NiTa$_{2}$O$_{6}$ (nickel tantalate) [Cmmm] by PBE0 (remark: not the ground state) → largest spin moment on one atom 1.733 μB, median energy of the optical transitions 9.706 eV [experimental value: NiTa2O6 (P42/mnm): ordered moment 1.6 μB (for Ni, 1.5 K, neutron powder diffraction)]
Ho$_{2}$PdGe$_{6}$ [Amm2] by DFT-r2SCAN → states at the Fermi level per eV per atom of its element (Ho 5d) 0.31, states at the Fermi level per eV per atom of its element (Pd 4d) 0.10, states at the Fermi level per eV per atom of its element (Ge 4s) 0.028, states at the Fermi level per eV per atom of its element (Ge 4p) 0.17
HgSnSe [P3m1], electrons by r2SCAN + spin-orbit coupling (remark: The undoped crystal's own electrons and holes change the coefficient by 10 μV/K or more up to 10²⁰ per cm³ at 300 K, up to 10²¹ at 600 K and up to 10²¹ at 900 K, and the second set's often at heavier doping and lower temperature too. Those values hang on the overlap, and on giving electrons and holes the same relaxation time. r2SCAN can close a real gap. HSE06 gives these bands no gap) → Seebeck coefficient at 300 K (doping 1e+18 per cm³) -14 μV/K, Seebeck coefficient at 300 K (doping 1e+19 per cm³) -15 μV/K, Seebeck coefficient at 300 K (doping 1e+20 per cm³) -20 μV/K, Seebeck coefficient at 300 K (doping 1e+21 per cm³) -32 μV/K
MoRu$_{6}$Al$_{5}$(0 1 1) [Immm], top layer half a layer of Ru, then Al, Ru, Al, Ru, Al, Ru and Mo and, on the other side, top layer half a layer of Ru, then Al, Ru, Al, Ru and Mo by DFT-r2SCAN → mean surface energy 2.84 J/m², mean tensile surface stress averaged over directions 1.9 N/m
ZnP$_{2}$ (zinc diphosphide) [Pna2$_{1}$], temp. 300 K by DFT-r2SCAN → cubic forces at classical thermal displacements percent of harmonic 16, four phonon percent of heat carrying phonons scattering 6, tunnelling percent of conductivity 0.00
RbGd$_{2}$CuSe$_{4}$(0 0 1) [Cmcm], top layer half a layer of RbCuSe, then Se by r2SCAN+rVV10 → filled surface states above valence top 0.34 eV, tensile surface stress averaged over directions 0.2 N/m
Ti2SnC MAX phase [P63/mmc], on the r2SCAN structure by RPA → bulk modulus 145 GPa [experimental value: bulk modulus 152 GPa (211 MAX phase, hexagonal, powder, 300 K, high-pressure synchrotron XRD in DAC)]
Er$_{2}$HfS$_{5}$ [Pnma], Hf$_{i}$ by r2SCAN with HSE06 band edges (remark: further charges may be stable) → zero phonon line (electron capture at charge +4) 1.13 eV, relaxation energy (electron capture at charge +4) 0.55 eV, emission peak if radiative (electron capture at charge +4) 0.58 eV, emission width at 300 K (electron capture at charge +4) 0.40 eV
Ga$_{7}$Se$_{10}$ [R32], F$_{Se}$, 9d site (0.59, 0, 0) by r2SCAN+rVV10 with HSE06 band edges (remark: further charges may be stable) → transition level above valence band (+1/-1) 1.38 eV, transition level below conduction band (+1/-1) 1.17 eV
HfTa$_{3}$CN$_{3}$ [P3m1] by WC (remark: doubtful: it includes the strain energy of another functional's geometry) → formation energy -1.2 eV per atom
bixbyite indium oxide [Ia$\bar{3}$], nearest-neighbor Ga$_{In}$–H$_{i}$ pair by DFT-HSE06 → binding energy (positive if they attract) (Ga_In(0) + H_i(+1) → Ga_In–H_i(+1)) 0.24 eV
BaYAgTe2S [Cmcm] by r2SCAN+rVV10 → electron density of states mass 0.53 m_e, effective density of conduction states at 300 K 9.7e+18 per cm³, distance to the next conduction band 0.40 eV, hole mass 0.55 m_e, hole density of states mass 0.64 m_e, effective density of valence states at 300 K 1.3e+19 per cm³
Ag$_{3}$SnP$_{7}$ [P2$_{1}$/m] by r2SCAN + spin-orbit coupling (remark: The undoped crystal's own electrons and holes change the coefficient by 10 μV/K or more up to 10¹⁸ per cm³ at 600 K and up to 10¹⁹ at 900 K, and the second set's often at heavier doping and lower temperature too. Those values hang on the gap, and on giving electrons and holes the same relaxation time. r2SCAN usually makes a gap too narrow. HSE06 gives these bands a gap of 1.09 eV) → undoped Seebeck coefficient (600 K) -144 μV/K, undoped Seebeck coefficient (900 K) -84 μV/K
Cs$_{2}$Y$_{2}$NpS$_{6}$ [C2/m] by r2SCAN+rVV10 → mean electron effective mass 6.20 electron masses
Ti$_{8}$NbMo$_{2}$ [C2/m] by DFT-r2SCAN → nearest neighbours (Ti–Mo) 2.58 Å, nearest neighbours (Ti–Nb) 2.66 Å
KCuSc$_{2}$S$_{4}$ [Cmcm] by DFT-r2SCAN → volume 20 Å³ per atom